## Heusler FeCo2Ge, (001) plane strained biaxially by -1%
r²SCAN results
magnetization M: 1.50 Bohr magnetons per atom
experimental value: unstrained FeCo2Ge (Fm-3m): saturation moment per atom 1.525 μB (polycrystal, magnetometry)

## Ag2ZnSnS4 (I-42m), Br substituting for S, 1 in 16
r²SCAN results
unit-cell parameter a: 5.523 Å
c lattice constant: 12.25 Å
average bond length at the dopant site (4 nearest neighbors): 2.812 Å
atomic volume change ΔΩ/Ω0: 1.858 %

## Mn2CrGa (#123)
r²SCAN results
distance between the nearest manganese and chromium atoms: 2.65 Å
distance between the nearest manganese and gallium atoms: 2.68 Å

## WAl5 (#182)
r²SCAN results
C11: 273 GPa
C12: 71.7 GPa
C13: 64.8 GPa
C33: 314 GPa
C44: 119 GPa

## Na3DyCl6 (#14)
HSE06 results
remark: 4f levels left out
calculated minimum direct band gap: 6.76 eV

## KNaLiP7 (#61)
r²SCAN results
mass density: 1.78 g/cm^3
formation energy ΔEcp relative to the most competing phases: 15 meV atom⁻¹
E_coh: 3.17 eV per atom

## KLiWBr6 (#163)
r2SCAN+U+rVV10 results
EFG Vzz (K): -0.99 ×10²¹ V/m²
K quadrupolar asymmetry parameter ηQ: 0.00
K quadrupolar coupling constant CQ (absolute value): 1.44 MHz
highest nuclear quadrupole resonance frequency of potassium: 0.720 MHz
EFG Vzz (Li): 0.00 ×10²¹ V/m²
EFG Vzz (W): 29.9 ×10²¹ V/m²

## CaCrAlO4 (#62), random alloy
r2SCAN+U results
average volume per atom: 9.8 Å³/atom

## Cu3RhO6 (#146)
r2SCAN shifted to the HSE06 gap results
calculated absorption onset relative to the band gap: 0.17 eV
threshold energy for direct absorption of 10 per micrometer: 1.31 eV
optical absorption coefficient for vertical transitions at a wavelength of 589 nm: 82 per μm
η_max of an ideal 0.5 μm thick solar cell (direct transitions only): 27.0 %

## Ba3CaBi2O9 (0001) (#164), terminated by a half-occupied layer of Ca, with Ba beneath, from the bulk band edges
r²SCAN results
surface IP: 3.65 eV

## Er5Si3C (P63/mcm)
r²SCAN results
average volume per atom: 21.2 Å³/atom

## VSbSe4 (#12), 121Sb Mössbauer spectrum
r2SCAN+rVV10 results
isomeric shift of Sb referred to InSb: -0.80 mm/s
Sb quadrupole coupling constant: -0.96 mm/s
EFG Vzz (Sb): 2.19 ×10²¹ V/m²
Sb quadrupolar asymmetry parameter ηQ: 0.96

## CsCuZnTe2 (#67)
r2SCAN+rVV10 results
EFG Vzz (Te): 9.04 ×10²¹ V/m²
Te quadrupolar asymmetry parameter ηQ: 0.60

## In2W3O12 (indium tungstate) (#60)
HSE06 results
high-frequency relative permittivity: 2.72
real part of the refractive index: 1.65
double refraction: 0.022
electronic zero-frequency reflectivity R(0): 0.060
electronic contribution to the polarizability: 27.7 Å³ per formula unit

## Sc2MnGeC (#123)
r²SCAN results
volume-normalised absorption cross-section of a small spherical particle in water over 400–700 nm: 14 μm²/μm³
volume-normalised absorption cross-section of a small spherical particle in water over 700–1350 nm: 5.7 μm²/μm³

## ScMg6Zr (P4/mmm)
r²SCAN results
worst-axis ρ0λ: 35.2 ×10⁻¹⁶ Ω m²